Simulation summary

According to r²SCAN, Cl3Na (space group Cmcm) has an atomic volume of 26.5 Å^3/atom.
According to phonons alone in r2SCAN, at 300 K, ZrCu2P2 (space group P-3m1) has an electronic mean free path ℓ at T = 300 K calculated with r²SCAN of 20.0 nm.
According to HSE06+D3, WS2 (space group P63/mmc) has a computed smallest direct gap of 2.40 eV, a density ρ of 8.19 g/cm^3 and an energy above the convex hull of competing phases of -911 meV/atom. Experiment gives it a smallest direct gap of 1.97 eV (spectroscopic ellipsometry) and a density of 7.75 g/cm³ (2H).
According to linear response in r2SCAN, AgAl3Ca2 (space group R-3m) has an electron-phonon coupling constant λ of 0.38.
At the HSE06 level, Cu3S4Sb (space group Pmn2_1) shows a computed smallest direct gap of 0.48 eV. As measured, Cu3S4Sb (tetragonal famatinite, I-42m) has a band gap of 0.9 eV (ceramic, 300 K, diffuse reflectance).
At the r²SCAN level, AlSi2Zr2 (space group P4/mbm) shows a density ρ of 5.13 g/cm^3, an energy above the convex hull of competing phases of 107 meV/atom, an E_coh of 5.55 eV per atom and a DOS at E_F of 0.75 per eV per atom.
According to r²SCAN, Cs2Cu7K3P4 (space group P-3m1) has an atomic volume of 25.2 Å^3/atom.
At the r²SCAN level, AuSi (space group Cmcm) shows an atomic volume of 17.9 Å^3/atom.
At the PBEsol level, HgMgS2 (space group P-4m2) (under biaxial strain of +2% in the (001) plane, other dimensions fixed) shows an avg. NN distance r_NN of 2.507 Å, a shortest Hg–neighbor distance in the first coordination shell of 2.577 Å and a maximum first-shell Hg–neighbour separation r_max of 2.577 Å.
At the r2SCAN+rVV10 level, F4HNa2 (space group P2/m) (remark: the magnetic order is undecided) shows a magnetic moment of 0.14 μB per atom.
At the PBEsol level, AgTi (space group P4/nmm) shows an atomic volume of 16.4 Å^3/atom. Experimentally, AgTi (P4/mmm) has a volume of 17.17 Å³/atom (diffraction).
At the r2SCAN+rVV10 level, LuMg3RbSe5 (space group R3m) shows a computed smallest direct gap of 2.94 eV.
According to PET-OMat-S+D3(BJ) (machine-learned potential), zinc-blende CdS (space group F-43m) (under uniaxial strain of +3.6% in the [111] direction) has an atomic volume of 25.5 Å^3/atom. As measured, unstrained CdS (F-43m) has a volume of 24.81 Å³/atom (diffraction).
According to DD-r2SCANH with spin-orbit coupling, Li2YIO6 (space group R-3) has a DD-r2SCANH minimum direct gap minus fundamental gap of 0.16 eV.
At the PBE level, BaF6Ir (space group R-3m) shows a computed band-gap energy of 0.00 eV.
At the PBEsol level, gamma-CMo (space group P-6m2) (+1.5% strain along [11-20], no Poisson relaxation) shows an electrical resistivity at 300 K of 8.1 micro-ohm cm. In experiments on unstrained CMo (phase not stated), the resistivity is 49 μΩ cm (293 K).